First-principles data

At the r²SCAN+rVV10 level, amorphous Zn0.64Ga0.36Ox (remark: a learned potential made the glass) shows a Cahill-Pohl minimum thermal conductivity at 300 K of 0.98 W/(m K), a Cahill-Pohl minimum thermal conductivity at high temperature of 1.1 W/(m K), a longitudinal speed of sound of 5.21 km/s and a transverse speed of sound of 2.61 km/s.
According to r²SCAN + SOC, WLa3N5 (I4/mcm) (remark: The undoped crystal's own electrons and holes change the coefficient by 10 μV/K or more up to 10¹⁸ per cm³ at 900 K, and the second set's often at heavier doping and lower temperature too. Those values hang on the gap, and on giving electrons and holes the same relaxation time. r2SCAN usually makes a gap too narrow. HSE06 gives these bands a gap of 1.57 eV) has a undoped carriers of each sign (600 K) of 1.6e+16 per cm³ and a undoped carriers of each sign (900 K) of 8.7e+17 per cm³.
According to RS-DDH, Al3GaP2Sb2 (P-4m2) has a calculated band gap of 1.37 eV.
When CuKSe (P63/mmc) is measured, a = 4.18, c = 9.54 Å (diffraction). At the HSE level, CuKSe (P63/mmc) shows a lattice constant a of 4.199 Å, a lattice constant c of 9.690 Å, a density of 4.076 g/cm³, a mean distance to the nearest neighbour of 2.759 Å and a shortest distance between two atoms of 2.424 Å.
According to r²SCAN, K3MoO3(PO4) (C2/m) has an elastic constant (C11) of 86.4 GPa, an elastic constant (C12) of 21.5 GPa, an elastic constant (C13) of 22.5 GPa, an elastic constant (C22) of 66.0 GPa, an elastic constant (C23) of 21.3 GPa and an elastic constant (C33) of 69.4 GPa.
According to HSE, the point defect Tb_i in TbSF (P4/nmm) (remark: further charges may be stable; 4f levels left out) has a transition level above valence band (+3/+2) of 1.96 eV, a transition level below conduction band (+3/+2) of 0.21 eV, a transition level above valence band (+2/+1) of 2.08 eV, a transition level below conduction band (+2/+1) of 0.09 eV, a transition level above valence band (+1/0) of 2.15 eV and a transition level below conduction band (+1/0) of 0.02 eV.
According to r²SCAN+D3(BJ), CS2 (P42/mnm) has a shear modulus (Hill average) of 2.07 GPa, a Young's modulus (Hill average) of 5.52 GPa, an elastic constant C11 of 5.99 GPa, an elastic constant C12 of 4.79 GPa and an elastic constant C13 of 4.82 GPa.
According to r²SCAN, Ir7Lu4Ge6 (Im-3m) has a plasma energy of 2.7 eV, a root mean square Fermi speed of 0.39 ×10⁶ m/s, a coupling weighted logarithmic mean phonon energy of 16 meV, a coupling weighted root mean square phonon energy of 18 meV, a lambda times mean square phonon energy of 76 meV² and a phonon energy below which half of lambda lies of 16 meV.
According to r²SCAN+rVV10, Cu4Sr3Ba (P3m1) has a states at the Fermi level of 0.55 per eV per atom.
According to r²SCAN, SnSF (P213) has a formation energy of -1.21 eV per atom.
According to PBEsol+U, HgPtF6 (R-3) has a volume of 14.2 Å³ per atom.
According to r²SCAN, OsPr3O7 (Cmcm) has a sizes of spin moments without 4f moments (with spin-orbit coupling, Os) of 1.29 μB.
According to r²SCAN+rVV10, Au4Mg2Sr2Ba3 (P-3m1) has an interband ε2 (3 eV) of 2.1 and an interband ε2 (5 eV) of 5.0.
According to HSE06 with spin-orbit coupling where it matters, at 300 K, monoclinic ZnAs2 has a density-of-states mass of the holes in HSE06 of 0.84 mₑ.
At the r²SCAN+rVV10 level, Pb2Tl2Te3(010) (C2/c) shows a surface energy of 0.35 J/m².
According to r²SCAN, Ir2ZrSc (P4/mmm) has a formation energy of -1.00 eV per atom.
At the BEEF-vdW level, a (010) film of MgZrNi2 (about 10 Å thick (on the ordered crystal's own axes), with Zn for the outermost Mg) shows a density of states within about 0.2 eV of the Fermi level of 0.802 states/eV per atom.
According to r²SCAN shifted to the HSE06 gap, Na3In2(PO4)3 (C2/c) has an onset of direct absorption at 1 per μm of 6.21 eV, a calculated onset above band gap of 0.84 eV, an onset of direct absorption at 10 per μm of 7.04 eV, a direct absorption at 589 nm of 0.00 per μm and an efficiency of an ideal solar cell 0.5 μm thick by direct absorption of 0.0 %.
At the r²SCAN level, La9Mg5Ni4 (P4/mmm) shows an absorption of a small sphere in water (400 to 700 nm) of 20 μm²/μm³ and an absorption of a small sphere in water (700 to 1350 nm) of 5.4 μm²/μm³.
When SnAgSc (P-62m) is measured, the volume is 20.94 Å³/atom (293 K, diffraction). According to MACE-MPA-0 (machine-learned potential), SnAgSc (P63mc) has a volume of 22.1 Å³ per atom.
According to r²SCAN+rVV10, the point defect Ag_Zn in ZnSr2TeO6 (C2/m) (sublattice concentration 1/4) has a substitution energy of 4.10 eV.
At the r²SCAN level, Mn10ScSi2 (Cmcm) shows a plasma frequency of 1.36 eV, a rms Fermi velocity of 1.15 ×10⁵ m/s, a resistivity times mean free path of 32.9 ×10⁻¹⁶ Ω m², a lowest plasma frequency of 1.03 eV, a highest plasma frequency of 1.51 eV and a resistivity times mean free path along best axis of 27.5 ×10⁻¹⁶ Ω m².
At the r²SCAN+rVV10 level, Hg6As2Br2Cl (P-1) shows a resistivity times mean free path along worst axis of 806 ×10⁻¹⁶ Ω m².
According to r²SCAN, MnP-type RhAs has a states at the Fermi level per eV per atom of its element (Rh 4d) of 0.56, a states at the Fermi level per eV per atom of its element (As 4s) of 0.075 and a states at the Fermi level per eV per atom of its element (As 4p) of 0.20.